DFT results

r2SCAN + SOC run on NaCrSe2 (space group R-3m) finished: magnetocrystalline anisotropy coefficient = -0.051 MJ/m³, anisotropy energy E_ani = -0.026 meV per magnetic atom, spin magnetization μ₀M = 0.42 T [lab value: saturation moment per atom 0.75 μB (single crystal, in a saturating field, 2 K, SQUID magnetometry)]
r2SCAN run on Sr3Zn2In (space group Cmmm) finished: unscreened Drude plasma energy = 4.59 eV, unscreened plasma energy (minimum over polarisation directions) = 4.32 eV, energy of the lowest plasmon mode = 9.55 eV, quasi-static Q_LSPR (−ε1/ε2) at 633 nm = 0.62, solar absorptance at zero transmittance = 33 %, luminous transmittance of a 10 nm thick film = 37 %
PBEsol run on Ag11Mn3 (space group C2/m) finished: net spin moment = 0.88 μB per atom
r2SCAN+rVV10 run on BeS2Zn (space group Pna21) finished: bulk modulus B = 89 GPa
WC run on Rb2NbF4 (space group I4/mmm) finished: near-Fermi-level density of states (DOS, window half-width ≈ 0.2 eV) = 0.747 states/eV per atom
r2SCAN run on BaN8OSi6 (space group Imm2) finished: atomic volume = 11.9 Å³/atom
r2SCAN run on C2LaMn2 (space group I4/mmm) (remark: metallic, and in good metals electrons carry most of the heat) finished: bulk modulus divided by modulus of rigidity = 1.92, longitudinal wave velocity = 5.91 km/s, transverse acoustic velocity = 3.28 km/s, average sound velocity = 3.65 km/s, TD = 463 K, minimum lattice thermal conductivity = 1.3 W/mK
r2SCAN with HSE06 band edges run on Ba3O9W2 (space group R-3c), K replacing Ba finished: ZPL position for electron capture by a center of charge 0 = 3.81 eV, Franck–Condon shift for electron capture at charge 0 = 1.35 eV, average phonon energy for electron capture in charge state 0 = 54 meV, lower limit of the Huang-Rhys parameter for electron capture at q = 0 = 25.2, classical ΔEb for nonradiative electron capture at charge 0 = 1.12 eV, vertical emission energy for radiative electron capture by the 0 state = 2.46 eV
r2SCAN run on Mg9ZnGa2 (space group P4/mmm) finished: Mg–Ga nearest-neighbor distance = 3.04 Å, minimum Mg–Mg interatomic distance = 3.04 Å, Mg–Zn nearest-neighbor distance = 3.04 Å
r2SCAN run on La2Pt3Si4Sn (space group P-4m2) finished: computed SOC-corrected band gap = 0.00 eV
r2SCAN+U+rVV10 run on CrI2·2H2O (space group C2/m) finished: electron effective mass along a direction 2° from [10−1] = 1.1 mₑ, electron effective mass me* at 23° from the (001) normal = 1.6 mₑ, b-axis electron effective mass = 3.8 mₑ
r2SCAN run on O4Se8Sm7V (space group Pbam) finished: average Bader charge of Sm = 2.00 e, average Bader charge of V = 1.62 e, average Bader charge of O = -1.37 e, average Bader charge of Se = -1.26 e